BAs(001)/NbSi₂ interface | r2SCAN with HSE06 band edges (remark: this method failed a lab check: a barrier's change between two contacts on one III–V crystal; this method failed a lab check: a barrier's change between two nitrides or other such compounds on Si or Ge) | electron barrier 1.40 eV | hole barrier 0.36 eV
half-Heusler TiNiSn, neutral Sn vacancy (V(Sn)), Sn-rich conditions | r2SCAN meta-GGA | formation energy 5.06 eV
Sc2Mg3Hf2 (Cmmm) | r2SCAN meta-GGA | field gradient Vzz (Sc) -0.76 ×10²¹ V/m² | field gradient's asymmetry (Sc) 0.15 | quadrupole coupling size (Sc) 4.03 MHz | highest NQR line (Sc) 0.861 MHz | field gradient Vzz (Hf) 10.5 ×10²¹ V/m² | field gradient's asymmetry (Hf) 0.25
La₂YIr (Pnma) | r2SCAN meta-GGA | largest atomic moment 0.05 μB | magnetisation 0.04 T | size of the spin polarisation at Fermi level 6 % | lead of parallel spins over the best other order 4 meV per magnetic atom
Rb₂Na₄Co₂O₅ (P4₂/mnm) | r2SCAN+U | calculated band gap 2.41 eV
Ti₃Ga, (111) thin film, ≈9 Å thick, Ga → Au substitution at the outermost Ga sites | DFT-LDA | net magnetic moment 0.00 μB per atom
Y₂(SO₄)₃ (R3̄c) | r2SCAN meta-GGA | mean electron effective mass 6.00 electron masses
TiNi₂Zn (P4/mmm) | RPA@r2SCAN | formation energy -0.34 eV per atom
BaZnP2O7 (P-1), Cl on O's site, site 2i at 0.3 0.65 0.43 | r2SCAN with HSE06 band edges | transition level above valence band (+1/-1) 4.42 eV | transition level below conduction band (+1/-1) 2.09 eV
Zr₅O₂ (C2/c) | r2SCAN meta-GGA | volume 17.1 Å³ per atom
hexagonal LuMnO₃ (P6₃cm) | r2SCAN+rVV10 | calculated least direct gap 1.00 eV [experiment: LuMnO3 (P63cm): smallest direct gap 1.5 eV (film, direct Tauc plot)]
Ag₄CaBi₂ (R3̄m) | DFT (PBEsol) | volume 22.3 Å³ per atom
Ag₂SbCl₈ (C2/m) | r2SCAN+rVV10 | reflectance (450 nm) 11 % | reflectance (550 nm) 19 % | reflectance (633 nm) 26 % | reflectance (650 nm) 26 %
NiWO4 (P2/c), at 300 K | r2SCAN+U | lattice thermal conductivity (a) 8.4 W/(m K) | lattice thermal conductivity (b) 6.9 W/(m K) | lattice thermal conductivity (c) 12 W/(m K)
K₂OsBr₆(110) (C2/m), 11.7 Å thick film | r2SCAN meta-GGA | calculated band gap 0.30 eV
ScRhTe (F-43m) | r2SCAN meta-GGA | elastic constant (C11) 187 GPa | elastic constant (C12) 87.7 GPa | elastic constant (C44) 53.8 GPa